Computed values

## galena (PbS) in Fm-3m
DFT-LDA results
heat-capacity-weighted average of the mode Grüneisen parameters at room temperature: 2.157
Cp(300 K): 49.90 J/(mol K)
S_298.15: 87.88 J/(mol K)
expt.: Grüneisen parameter = 1.9 (polycrystal, 340 K, approximate value), heat capacity = 47.8 J/(mol K) (NaCl type, 300 K), standard entropy = 91.2 J/(mol K) (298.15 K, evaluated compilation)

## zinc-blende CdS in F-43m
DFT (PBEsol) results
heat-capacity-weighted average of the mode Grüneisen parameters at room temperature: 0.449
Cp(300 K): 46.32 J/(mol K)
S_298.15: 72.50 J/(mol K)
expt.: CdS (P63mc): standard entropy = 72.2 J/(mol K) (298.15 K, evaluated table of thermochemical data); CdS (wurtzite, P63mc): Grüneisen parameter = -0.8 (low-temperature limit, from thermal expansion), heat capacity = 47.3 J/(mol K) (300 K)

## InAs (indium arsenide), under 4.5 GPa
DFT (PBEsol) results
heat-capacity-weighted average of the mode Grüneisen parameters at room temperature: 0.159
Cp(300 K): 47.12 J/(mol K)
S_298.15: 77.14 J/(mol K)
expt.: InAs (F-43m) at ambient pressure: Grüneisen parameter = 0.54 (298 K), standard entropy = 74.5 J/(mol K) (298 K); InAs (zincblende, F-43m) at ambient pressure: heat capacity = 47.6 J/(mol K) (single crystal, 298 K)

## cubic BaCl₂ in #225
DFT (PBEsol) results
heat-capacity-weighted average of the mode Grüneisen parameters at room temperature: 1.732
Cp(300 K): 74.94 J/(mol K)
S_298.15: 122.01 J/(mol K)
expt.: BaCl2 (C23, Pnma): heat capacity = 75.3 J/(mol K) (298 K); BaCl2 (Pnma): standard entropy = 123.68 J/(mol K)